Computed values

formula & symmetry & system & lab value & theory & remark & result \\
\hline
Ga2SeS & P63mc & - & - & DD-RSH-CAM with spin-orbit coupling & - & calculated band gap 2.4 eV \\
BiScO2Br2 & P4mm & - & - & r2SCAN+rVV10 & - & density 6.28 g/cm³; energy above competing phases 102 meV/atom; cohesive energy 4.67 eV/atom \\
BiIrTe (bismuth iridium telluride) & Pca21 & - & - & rev-vdW-DF2 & - & calculated least direct gap 0.50 eV \\
Sn2BrF3 & P213 & - & - & r2SCAN with independent particles and HSE06's gap & - & electronic permittivity by independent particles 3.97; Abbe number 15.5; spread of the onset of absorption between polarisations 0.00 eV; limiting solar efficiency of a film 500 nm thick 0.0 %; absorption coefficient at 589 nm 0.00 per μm \\
Mn2Mo2O9 (manganese molybdenum oxide) & R-3 & - & - & r2SCAN+U & - & magnetic moment 0.0 μB per atom \\
WMoC (tungsten molybdenum carbide) & I-4m2 & - & - & LDA & - & volume 12 Å³ per atom \\
CsLiCd2Te3 (cesium lithium cadmium telluride) & Pmm2 & - & - & r2SCAN & - & density 5.06 g/cm³; energy above competing phases 65 meV/atom; cohesive energy 2.47 eV/atom \\
Ba-Li compound Ba3Li & Fm-3m & - & - & PET-OMAD-S (machine-learned potential) & - & elastic Debye temperature 88.11 K \\
B2 ScAg & - & pressure: 7.5 GPa & - & PW91 & - & density of states within about 0.2 eV of the Fermi level 0.809 states/eV per atom; mean Fermi velocity 4.533 10⁵ m/s \\
antiperovskite Ca3GeN & - & - & volume 21.53 Å³/atom (diffraction) & r2SCAN & - & volume 22 Å³ per atom \\
face-centered cubic Rh & - & (110) facet, 5.3 Å thick & - & MEAM (force field) & - & surface energy 2.9 J/m² \\
La-Al-Sn compound LaAlSn & Cmcm & - & - & r2SCAN & - & formation energy -0.6 eV per atom \\
Hf2PdZn & P4/mmm & - & - & MACE-MPA-0 (machine-learned potential) & - & formation energy -0.4 eV per atom \\
Zr2CBi & P63/mmc & - & - & r2SCAN & - & volume 19 Å³ per atom \\
Ruddlesden–Popper Cs3Cd2Cl7 & - & - & Cs3Cd2Cl7 (Ruddlesden-Popper n=2, I4/mmm): optical gap 4.7 eV (nanostructure, diffuse reflectance UV-vis) & HSE06 & - & calculated band gap 3.9 eV \\
BaIn3Ge & I4mm & - & - & r2SCAN, for the best-conducting or the mean polarisation & - & energy of the lowest plasmon for the best-conducting or the mean polarisation 10.97 eV \\
braggite PdPt3S4 & - & - & - & r2SCAN+rVV10, averaged at 300 K & - & mean hole mass 0.90 mₑ \\
YAgSb2 (yttrium silver antimonide) & P4/nmm & - & - & PBEsol with the coupling to phonons & - & Sommerfeld coefficient γ 3.87 mJ/(mol K²) \\
BaCd2P2 (barium cadmium phosphide) & P-3m1 & - & - & HSE06 & - & formation energy -0.7 eV per atom \\
Sc3Fe4AlGe (scandium iron aluminum germanide) & I212121 & transition: Curie & - & PBE force theorem & - & Curie-Weiss temperature by the force theorem 924 K; magnon bandwidth by the force theorem 556 meV; spin-wave stiffness by the force theorem 371 meV Å² \\
Mg-Al compound Mg3Al5 & Amm2 & - & - & EAM (force field) & doubtful: it relaxed to a cell whose proportions differ from the given one's by over 8% & highest zone-centre vibration of the computed cell 356.9 cm⁻¹; energy of mixing from Mg and Al in the P63/mmc structure 127.2 meV/atom \\
zinc-blende CdTe & F-43m & (111) plane strained biaxially by +1.5% & - & r2SCAN+D3(BJ) & - & energy relative to the unstrained cell 3.510 meV/atom; mean in-plane stress, positive in tension 1.077 GPa \\
Ni2GeSi & P21/m & uniaxial [010] strain of -2% & - & PBE & - & volume 13 Å³ per atom \\
NaMn2SbSe & I4mm & - & - & r2SCAN & - & formation energy -0.6 eV per atom \\
Sb2As2Se5I2 & C2 & - & - & r2SCAN+rVV10 & - & density 5.25 g/cm³; energy above competing phases 35 meV/atom; cohesive energy 2.78 eV/atom \\
K2Sn2Ge2O7 & P-3m1 & - & - & r2SCAN with independent particles and HSE06's gap, at long wavelengths & - & long-wave birefringence by independent particles 0.103; long-wave refractive index by independent particles 1.90 \\
Li2ZnMo2N4 & P-3m1 & temperature: 300 & - & r2SCAN & - & lattice thermal conductivity along c at 300 K by the Boltzmann equation in r2SCAN 1.90 W/(m K) \\
YGe3 (yttrium germanide) & Cmcm & - & - & r2SCAN & - & magnetic moment 0.0 μB per atom \\
AgSbTe2 & R-3m & - & - & LDA & - & mean Fermi velocity 8.099 10⁵ m/s \\
SbNS2Cl6 & Immm & - & - & r2SCAN+D4 & - & formation energy -0.5 eV per atom \\
Rh3Ru/Ir/Ru(0001) under +2% strain & - & - & - & PBE & - & d-band centre -1.91 eV; lowest exchange energy with the second layer -0.34 eV; height of OH above the scaling line -0.03 eV; overpotential of oxygen reduction 1.67 V \\
Rb3Sb7 (rubidium antimonide) & P63 & - & - & HSE06 & - & calculated band gap 1.7 eV \\